Q: What does PBEsol give for HfZrPt₁₂In₂ (I4/mmm, #139) (+1.5% biaxial strain in the (110) plane)?
A: The average volume per atom is 16.1 A^3/atom.

Q: What does r2SCAN+rVV10 give for TlV₃O₉ (C2/m, #12)?
A: The average volume per atom is 12.0 A^3/atom.

Task: estimate the HSE06 result for ordered BeSe₀.₇₅S₀.₂₅ (Pmn2₁, #31).
Answer: average volume per atom 16.3 A^3/atom

Q: What does PBEsol give for NaTiS2 (P-3m1)?
A: The average volume per atom is 17.6 A^3/atom.
In experiments on NaTiS2 (R-3m), the volume is 17.87 Å³/atom (diffraction).

Q: What does r²SCAN give for Mg₂TaN₃ (C2/m, #12)?
A: The average volume per atom is 10.4 A^3/atom.

Q: What does r²SCAN give for PdAg2 (C2/m)?
A: The average volume per atom is 16.4 A^3/atom.

Q: What does PBEsol give for Pd₆Cu₂Zn (Fmmm, #69)?
A: The average volume per atom is 13.7 A^3/atom.

Task: estimate the rigid-ion Morse (force field) result for ilmenite-type manganese metastannate (R-3, #148) (remark: not the ground state).
Answer: average volume per atom 12.2 A^3/atom
As measured, it has a volume of 12.02 Å³/atom (diffraction).

Task: estimate the LDA result for CdZnPb₂Sb₄ (I-4, #82).
Answer: average volume per atom 32.6 A^3/atom

Task: estimate the PBEsol result for ZrMoWO₈ (Cm, #8) (+0.75% uniaxial strain along [010]).
Answer: average volume per atom 16.6 A^3/atom

Task: estimate the HSE06 result for MgAg₂Al₂ (C2/m, #12) (at 3 GPa).
Answer: average volume per atom 17.1 A^3/atom

Task: estimate the rev-vdW-DF2 result for TiMo₃S₂Se₄Te₂ (P3m1, #156).
Answer: average volume per atom 21.0 A^3/atom

Q: What does r²SCAN give for IrRh₅Ni₃ (P31m, #157)?
A: The average volume per atom is 12.9 A^3/atom.

Task: estimate the r2SCAN+U result for Ba₂MgFe₂B₂P₄O₁₈ (P1, #1).
Answer: average volume per atom 13.4 A^3/atom

Q: What does r2SCAN+rVV10 give for FrS₃ (P-1, #2)?
A: The average volume per atom is 31.4 A^3/atom.

Task: estimate the r²SCAN result for La₂Pt₄SnSb₃ (P-4m2, #115).
Answer: average volume per atom 22.9 A^3/atom

Q: What does BLYP give for ScRhNiIn (F-43m, #216)?
A: The average volume per atom is 17.0 A^3/atom.

Task: estimate the r2SCAN+rVV10 result for AlZrMoS5 (P1).
Answer: average volume per atom 20.3 A^3/atom

Q: What does r²SCAN give for AuGeTe (Pca2₁, #29)?
A: The average volume per atom is 23.6 A^3/atom.

Task: estimate the r²SCAN result for CsDyIr₄Ge₄ (P4/mmm, #123).
Answer: average volume per atom 21.4 A^3/atom

Q: What does LDA give for Cu₃RhAl₄ (Cmmm, #65)?
A: The average volume per atom is 12.6 A^3/atom.

Q: What does PET-MAD-S 1.6 (machine-learned potential) give for HfPt3Zn2 (P4/mmm) (remark: doubtful: it relaxed to a cell whose proportions differ from the given one's by over 8%)?
A: The average volume per atom is 15.4 A^3/atom.

Q: What does r²SCAN give for YPd₂Al (P6₃/mmc, #194)?
A: The average volume per atom is 18.7 A^3/atom.

Task: estimate the r²SCAN result for Mg₂NiGaO₆ (R3, #146) (-1% biaxial strain in the (0001) plane).
Answer: average volume per atom 9.4 A^3/atom